{"formula": "MgRhGe", "sg": "Pnma", "xc": "DFT-r2SCAN", "Fermi-level DOS projected onto Rh 4d orbitals (per eV per Rh atom)": 0.48, "Fermi-level DOS projected onto Ge 4s orbitals (per eV per Ge atom)": 0.047, "Fermi-level DOS projected onto Ge 4p orbitals (per eV per Ge atom)": 0.46}
{"formula": "stannite-type Cu2ZnSnSe4", "xc": "DFT-r2SCAN", "elastic tensor component C11 [GPa]": 85.4, "elastic tensor component C12 [GPa]": 54.0, "elastic tensor component C13 [GPa]": 53.2, "elastic tensor component C33 [GPa]": 86.5, "elastic tensor component C44 [GPa]": 37.0, "elastic tensor component C66 [GPa]": 37.8}
{"formula": "Mo(Se1−xTex)2 (x = 0.2575)", "sg": "R3m", "case": "configurationally random alloy", "xc": "r2SCAN+rVV10", "mixing energy per atom (ΔE_mix) [meV per atom]": 11.7, "regular-solution coefficient of the mixing energy [eV per shared site]": 0.092, "mass per unit volume [g/cm3]": 6.97, "excess volume over the linear Vegard interpolation between end members [%]": 1.2}
{"formula": "zinc-blende InP", "sg": "F-43m", "xc": "r2SCAN + SOC", "VB split-off energy [eV]": 0.093, "spin splitting ΔE_VB [meV]": 0.00, "conduction band spin-splitting energy [meV]": 0.00}
{"formula": "Rb2NaTcF6", "sg": "I4/mmm", "xc": "DFT-r2SCAN", "E_above_hull [meV per atom]": 49, "cohesive energy [eV atom⁻¹]": 4.18, "mass per unit volume [g/cm3]": 4.32}
{"formula": "LaZnGeO", "sg": "P4/nmm", "case": "neutral O vacancy", "xc": "DFT-r2SCAN", "change in net magnetic moment per vacancy [Bohr magnetons]": 0.00}
{"formula": "MnC2O6", "sg": "R-3", "case": "sheet, 4 layers", "xc": "rVV10", "net spin moment [Bohr magnetons per atom]": 0.3}
{"formula": "Bi2(SeO3)3", "sg": "P21/c", "case": "S_O center, Wyck. 4e, frac. coords [0.06, 0.05, 0.43]", "xc": "DD-RSH-CAM", "transition level (4+/0) above E_v [eV]": 2.28, "transition level (4+/0) below E_c [eV]": 3.58}
{"formula": "Ca3CuRhO6", "sg": "C2/c", "case": "Cu 2p core electrons, reference: copper, in space group 225", "xc": "DFT-r2SCAN", "remark": "Divalent Cu's line probably comes out about 1.5 eV too low, so even the shift's sign may be wrong", "initial-state shift [eV]": 0.03}
{"formula": "AgAlTeSe", "sg": "Cc", "xc": "DFT-r2SCAN", "remark": "signs depend on the cell's orientation", "d32 coefficient for second-harmonic generation [pm/V]": 26.1, "d31 coefficient for second-harmonic generation [pm/V]": -25.0, "d13 coefficient for second-harmonic generation [pm/V]": -11.3, "d11 coefficient for second-harmonic generation [pm/V]": -8.88, "d12 coefficient for second-harmonic generation [pm/V]": -4.32, "d33 coefficient for second-harmonic generation [pm/V]": 1.09}
{"formula": "Sr2Ca6IrAg", "sg": "Fm-3m", "xc": "DFT-r2SCAN", "G-modulus [GPa]": 12.1, "Young's modulus [GPa]": 31.0, "ν": 0.28, "mass per unit volume [g/cm3]": 3.05, "K [GPa]": 23.4, "universal anisotropy": 0.64}
{"formula": "(110)-oriented L12 ScPt3 surface", "sg": "Pm-3m", "case": "top layer half a layer of Pt, then ScPt", "xc": "DFT-r2SCAN", "direction-averaged surface stress (tensile positive) [N/m]": 1.5}
{"formula": "FeCu2Al4", "sg": "R3m", "xc": "OFR2", "remark": "doubtful: it includes the strain energy of another functional's geometry", "ΔH_f [eV atom⁻¹]": -0.2}
{"formula": "WNb2Al", "sg": "P4/mmm", "xc": "DFT-HSE06", "bulk modulus K [GPa]": 196}
{"formula": "YCuTe2", "sg": "P3m1", "case": "V_Y center", "xc": "r2SCAN+rVV10 with HSE06 band edges", "remark": "further charges may be stable", "transition level (+/2-) above E_v [eV]": 0.11, "transition level (+/2-) below E_c [eV]": 1.01, "triple acceptor level (2-/3-) above E_v [eV]": 0.19, "triple acceptor level (2-/3-) below E_c [eV]": 0.94}
{"formula": "alpha-P4S3I2", "xc": "DFT-HSE06", "calculated minimum direct energy gap [eV]": 2.89, "calculated band-gap energy (incl. SOC) [eV]": 2.85}
{"formula": "spodiosite-type Ca2(AsO4)Cl", "xc": "r2SCAN + SOC", "spin splitting ΔE_VB [meV]": 0.00, "valence-band spin-splitting coefficient α [eV Å]": 0.00, "conduction band spin-splitting energy [meV]": 0.00, "conduction-band spin-splitting coefficient α [eV Å]": 0.00}
{"formula": "HfPd12Cu6", "sg": "R-3", "xc": "DFT-r2SCAN", "ΔH_f [eV atom⁻¹]": -0.2}
{"formula": "(10-13)-oriented TiReC2 surface", "sg": "P63/mmc", "xc": "DFT-r2SCAN", "surface energy σ [J/m^2]": 1.9}
{"formula": "Zr3PTe3", "sg": "P21/m", "xc": "r2SCAN+rVV10", "elastic tensor component C11 [GPa]": 121, "elastic tensor component C12 [GPa]": 52.7, "elastic tensor component C13 [GPa]": 19.8, "elastic tensor component C22 [GPa]": 121, "elastic tensor component C23 [GPa]": 13.1, "elastic tensor component C33 [GPa]": 143}
{"formula": "TiIrCu", "sg": "Cmcm", "case": "at 2.5 GPa", "xc": "PET-OMAD-S (machine-learned potential)", "frequency of the lowest Γ-point optical mode (negative values denote imaginary frequencies) [cm-1]": 37.90}
{"formula": "ScAgIn2", "sg": "P4/mmm", "xc": "DFT-r2SCAN", "G-modulus [GPa]": 37.6, "Young's modulus [GPa]": 97.0, "ν": 0.29, "mass per unit volume [g/cm3]": 7.56, "K [GPa]": 76.7, "universal anisotropy": 0.24}
{"formula": "CuHg2BS4", "sg": "I-4", "case": "temperature: 300 K", "xc": "DFT-r2SCAN", "size of cubic forces relative to harmonic forces in per cent for classical thermal motion": 20, "four-phonon scattering as a percentage of all scattering of heat-carrying phonons": 29, "coherence contribution to lattice thermal conductivity in percent": 18}
{"formula": "Sc7ZrW12O48", "sg": "P1", "xc": "DFT-r2SCAN", "bulk modulus K [GPa]": 38}
{"formula": "MnBr2", "sg": "P-3m1", "xc": "vdW-DF2", "mean atomic volume [Å³/atom]": 29}
{"formula": "Ba3Mn2O8", "sg": "R-3m", "xc": "r2SCAN+U", "% change in a per 1% change in cell volume": 0.38, "% change in c per 1% change in cell volume": 0.25}
{"formula": "Ga3AlN2Sb2", "sg": "Cmm2", "xc": "DFT-PBEsol", "frequency of the lowest Γ-point optical mode (negative values denote imaginary frequencies) [cm-1]": -251.8}
{"formula": "V3In", "sg": "Pm-3n", "xc": "AM05", "ΔH_f [eV atom⁻¹]": 0.1}
{"formula": "Ta3Ni2Pt3", "sg": "Immm", "xc": "DFT-r2SCAN", "intensity reflection coefficient at 450 nm [%]": 53, "intensity reflection coefficient at 550 nm [%]": 59, "intensity reflection coefficient at 633 nm [%]": 57, "intensity reflection coefficient at 650 nm [%]": 56}
{"formula": "Y3Mg3PdAg2", "sg": "P-62m", "xc": "DFT-r2SCAN", "4d orbital population per Y atom (occupied states)": 2.2, "mean energy of the filled yttrium 4d states measured from the Fermi level [eV]": -1.65, "4d orbital population per Pd atom (occupied states)": 9.5, "mean energy of the filled palladium 4d states measured from the Fermi level [eV]": -3.29, "4d orbital population per Ag atom (occupied states)": 9.7, "mean energy of the filled silver 4d states measured from the Fermi level [eV]": -5.41}
{"formula": "Sr3MgCoO6", "sg": "C2/c", "xc": "r2SCAN+U", "frequency of the highest phonon mode [cm-1]": 622, "highest Γ-point LO phonon wavenumber [cm-1]": 622, "mean vibrational frequency [cm-1]": 316, "Debye characteristic temperature from the first moment of the phonon spectrum [K]": 606, "largest phonon DOS gap [cm-1]": 16, "zero-point vibrational energy (ZPVE) [meV per atom]": 58.8}
{"formula": "PbZnTe2", "sg": "P3m1", "xc": "rVV10", "mean atomic volume [Å³/atom]": 36}